Calculated properties

DFT (PBE) gives Fe3NiP2 (space group Pmn21) a maximum local moment m_max of 1.67 Bohr magnetons, a volume magnetization μ0M of 0.70 T, an abs((N_↑ − N_↓)/(N_↑ + N_↓)) at EF of 11 % and an energy of the lowest non-ferromagnetic order relative to the ferromagnetic state of 14 meV per magnetic atom. r2SCAN+U predicts that CsVF4 (space group P4/mmm, No. 123) has a maximum local moment m_max of 1.50 Bohr magnetons, a volume magnetization μ0M of 0.00 T and an energy of the lowest non-ferromagnetic order relative to the ferromagnetic state of -19 meV per magnetic atom. r2SCAN+U gives Li4TiF7 (space group Imm2) (remark: the magnetic order is undecided) a maximum local moment m_max of 0.74 Bohr magnetons, a volume magnetization μ0M of 0.08 T and an energy of the lowest non-ferromagnetic order relative to the ferromagnetic state of 0.0 meV per magnetic atom. DFT (PBE) gives LiMn2Ge (space group F-43m, No. 216) a maximum local moment m_max of 3.04 Bohr magnetons, a volume magnetization μ0M of 0.23 T and an abs((N_↑ − N_↓)/(N_↑ + N_↓)) at EF of 100 %. r2SCAN meta-GGA predicts that Fe3GaAs (space group P-6m2, No. 187) has a maximum local moment m_max of 2.79 Bohr magnetons, a volume magnetization μ0M of 1.24 T, an abs((N_↑ − N_↓)/(N_↑ + N_↓)) at EF of 36 % and an energy of the lowest non-ferromagnetic order relative to the ferromagnetic state of 54 meV per magnetic atom. r2SCAN meta-GGA gives Ca2NpSnN (space group P4/mmm, No. 123) a maximum local moment m_max of 3.38 Bohr magnetons. r2SCAN+U gives MgNiTi2O6 (space group R3) a maximum local moment m_max of 1.69 Bohr magnetons, a volume magnetization μ0M of 0.00 T and an energy of the lowest non-ferromagnetic order relative to the ferromagnetic state of -1 meV per magnetic atom. r2SCAN meta-GGA gives Ba3FeN3 (space group P6_3/m, No. 176) a maximum local moment m_max of 1.56 Bohr magnetons, a volume magnetization μ0M of 0.00 T and an energy of the lowest non-ferromagnetic order relative to the ferromagnetic state of -53 meV per magnetic atom. r2SCAN+U gives Na3Mn2SbO6 (space group C2/m, No. 12) a maximum local moment m_max of 4.26 Bohr magnetons, a volume magnetization μ0M of 0.00 T and an energy of the lowest non-ferromagnetic order relative to the ferromagnetic state of -18 meV per magnetic atom. r2SCAN+rVV10 predicts that Ac2Os2I (space group P-6m2) (remark: the magnetic order is undecided) has a maximum local moment m_max of 0.30 Bohr magnetons, a volume magnetization μ0M of 0.08 T, an abs((N_↑ − N_↓)/(N_↑ + N_↓)) at EF of 14 % and an energy of the lowest non-ferromagnetic order relative to the ferromagnetic state of 0.0 meV per magnetic atom. r2SCAN meta-GGA gives KLaRu2O6 (space group Imm2) a maximum local moment m_max of 1.10 Bohr magnetons, a volume magnetization μ0M of 0.38 T, an abs((N_↑ − N_↓)/(N_↑ + N_↓)) at EF of 100 % and an energy of the lowest non-ferromagnetic order relative to the ferromagnetic state of 74 meV per magnetic atom. r2SCAN+U predicts that CdNi2F6 (space group P42/mnm) has a maximum local moment m_max of 1.75 Bohr magnetons, a volume magnetization μ0M of 0.00 T and an energy of the lowest non-ferromagnetic order relative to the ferromagnetic state of -23 meV per magnetic atom. DFT (PBE) predicts that Mn3O4 (space group I41/amd) has a maximum local moment m_max of 3.74 Bohr magnetons, a volume magnetization μ0M of 0.00 T and an energy of the lowest non-ferromagnetic order relative to the ferromagnetic state of -149 meV per magnetic atom. Experiment gives it an ordered moment of 4.2 μB (give or take 0.1, for Mn²⁺ on the tetrahedral site, the largest, at 10 K, by neutron diffraction, on a powder of the natural mineral) and a saturation magnetisation of 0.274 T (body-centred tetragonal, 0 K). DFT (PBE) predicts that Ta3VO6 (space group P1, No. 1) has a maximum local moment m_max of 1.35 Bohr magnetons, a volume magnetization μ0M of 0.00 T and an energy of the lowest non-ferromagnetic order relative to the ferromagnetic state of -4 meV per magnetic atom. r2SCAN meta-GGA gives LaCrF6 (space group R-3) (remark: the magnetic order is undecided) a maximum local moment m_max of 2.38 Bohr magnetons, a volume magnetization μ0M of 0.37 T and an energy of the lowest non-ferromagnetic order relative to the ferromagnetic state of 0.0 meV per magnetic atom. r2SCAN meta-GGA predicts that Mn2FeRuGe2 (space group P-4m2, No. 115) has a maximum local moment m_max of 3.84 Bohr magnetons, a volume magnetization μ0M of 0.00 T, an abs((N_↑ − N_↓)/(N_↑ + N_↓)) at EF of 0.0 % and an energy of the lowest non-ferromagnetic order relative to the ferromagnetic state of -11 meV per magnetic atom. r2SCAN+U predicts that NaFe2O3 (space group C2/m) has a maximum local moment m_max of 3.91 Bohr magnetons, a volume magnetization μ0M of 0.18 T and an energy of the lowest non-ferromagnetic order relative to the ferromagnetic state of -57 meV per magnetic atom. r2SCAN+U+rVV10 gives Mn6Ge11O28 (space group P-1) (remark: the magnetic order is undecided) a maximum local moment m_max of 4.19 Bohr magnetons, a volume magnetization μ0M of 0.24 T and an energy of the lowest non-ferromagnetic order relative to the ferromagnetic state of -1 meV per magnetic atom. r2SCAN+U predicts that RbFeO2 (rubidium ferrite) (space group R-3m, No. 166) has a maximum local moment m_max of 4.05 Bohr magnetons, a volume magnetization μ0M of 0.00 T and an energy of the lowest non-ferromagnetic order relative to the ferromagnetic state of -1 meV per magnetic atom. When RbFeO2 (Pbca) is measured, the ordered moment is 3.925 μB (for Fe, neutron powder diffraction). r2SCAN meta-GGA gives GdPd2Ga (space group Pnma, No. 62) (remark: the magnetic order is undecided) a maximum local moment m_max of 7.10 Bohr magnetons, a volume magnetization μ0M of 1.16 T, an abs((N_↑ − N_↓)/(N_↑ + N_↓)) at EF of 3 % and an energy of the lowest non-ferromagnetic order relative to the ferromagnetic state of 4 meV per magnetic atom. r2SCAN meta-GGA gives LuY3ZrIn3 (space group P-6c2, No. 188) a maximum local moment m_max of 0.44 Bohr magnetons, a volume magnetization μ0M of 0.02 T, an abs((N_↑ − N_↓)/(N_↑ + N_↓)) at EF of 6 % and an energy of the lowest non-ferromagnetic order relative to the ferromagnetic state of 4.3 meV per magnetic atom. r2SCAN+rVV10 predicts that Cu3MoI3Cl3 (space group R-3) has a maximum local moment m_max of 1.89 Bohr magnetons and a volume magnetization μ0M of 0.00 T. r2SCAN+rVV10 predicts that BaNiS2 (space group P4/nmm, No. 129) has a maximum local moment m_max of 1.01 Bohr magnetons, a volume magnetization μ0M of 0.00 T and an energy of the lowest non-ferromagnetic order relative to the ferromagnetic state of -52 meV per magnetic atom. r2SCAN+rVV10 gives Sr3Os2Tc2O12 (space group P-4m2) a maximum local moment m_max of 1.28 Bohr magnetons and a volume magnetization μ0M of 0.00 T.